Crystal & Space group & Case & measured & Functional & Remark & Result \\
\hline
PdRuTi₂ & P4/mmm & - & - & r2SCAN & - & average volume per atom 15.0 Å^3/atom \\
CaPt₈Y₃ & P3m1 & - & - & r2SCAN & - & modulus of rigidity 50.7 GPa; Young's modulus of elasticity 138 GPa; Poisson's ratio ν 0.36; crystal density 13.8 g/cc; K 168 GPa; universal elastic anisotropy index 1.5 \\
Cu2HgGeSeTe3 & Cm & - & - & MACE-MPA-0 (machine-learned potential) & - & lowest optical phonon frequency at Γ (imaginary shown as negative) 34.00 cm-1 \\
K₃O₆Pm₂Pr & C2/m & - & - & r2SCAN & - & m*_DOS (electrons) 1.5 m_e; 300 K effective density of conduction-band states N_C 4.7e+19 per cm³; energy separation to the next conduction band 0.63 eV; m_h* 3.1 m_e; hole DOS mass m_dh 6.2 m_e; effective valence band density of states (300 K) 3.9e+20 per cm³ \\
MnB₄ (manganese tetraboride) & Pnnm & - & MnB4 (monoclinic, Peierls-distorted, P21/c): bulk modulus = 254 GPa (synchrotron powder X-ray diffraction in diamond anvil cell) & r2SCAN & - & rate of change of the top mode's frequency with pressure 3.7 cm-1/GPa; γ_i of the highest-frequency mode 1.04; lowest mode Grüneisen parameter γ_i, excluding modes below 50 cm-1 0.61; modulus of volume elasticity 273 GPa \\
Cu₆NbTe₈W & P-4m2 & - & - & r²SCAN+rVV10 & - & density of states at the Fermi energy including spin-orbit interaction 0.34 per eV per atom \\
As₂MgNi₃ & C2/m & - & - & r2SCAN & - & Im ε_inter at ħω = 3 eV 12; Im ε_inter at ħω = 5 eV 8.3 \\
PI5 & P4/nmm & at 4 GPa & - & r²SCAN+D3(BJ) & doubtful & electronic DOS in a window of about ±0.4 eV centered on the Fermi energy 0.544 states/eV per atom \\
EuMg₂Sb₂ & P-3m1 & - & - & r²SCAN+rVV10 & - & one-dimensional rms displacement of Eu atoms at 298 K 0.103 Å; one-dimensional rms displacement of Mg atoms at 298 K 0.109 Å; one-dimensional rms displacement of Sb atoms at 298 K 0.095 Å \\
LaSi₂SrZn₂ & P-3m1 & - & - & SevenNet-l3i5 (machine-learned potential) & - & Hill-averaged shear modulus G_H 26.64 GPa; aggregate Young's modulus Y (VRH) 69.11 GPa; C11 114.2 GPa; C12 45.48 GPa; C13 36.97 GPa; C33 65.92 GPa \\
GaInSSe & Pmn2₁ & - & - & r2SCAN & doubtful: it relaxed to a cell whose proportions differ from the given one's by over 8% & theoretical band gap 2.06 eV \\
O₄WZn₂ & C2/c & silver atom occupying a zinc lattice site & - & r²SCAN, against HSE06's band edges & - & donor ionization energy 1.45 eV; acceptor energy level E_A measured from the top of the valence band 0.42 eV; trap depth of the deepest defect level, relative to the nearest band edge 0.42 eV; photon energy ħω_max at the maximum of the defect emission band 0.90 eV; defect capture barrier E_b (classical) 0.42 eV \\
MgNi2F6 & P-31m & - & - & r²SCAN+U & - & max. atomic-sphere spin moment m_s 1.75 μ_B \\
MgSn₂Y & P4/mmm & - & - & optB88-vdW & - & electronic DOS in a window of about ±0.2 eV centered on the Fermi energy 0.469 states/eV per atom; avg. Fermi velocity v_F 7.259 10⁵ m/s \\
ordered chalcopyrite zinc tin phosphide & - & ε_biax = +3% in the (110) plane & - & PBEsol & - & strain-induced change in total energy 18.00 meV atom⁻¹; mean in-plane stress σ_∥ (positive = tensile) 4.261 GPa \\
Ag₂In₂S₃Se & C2 & fluorine atom occupying a sulfur lattice site, Wyckoff site 2b, x = 0, y = 0.25, z = 0.5, growth conditions minimizing the defect formation energy & - & r²SCAN+rVV10 with HSE06 band edges & further charges may be stable & formation energy with the Fermi level at midgap 1.01 eV \\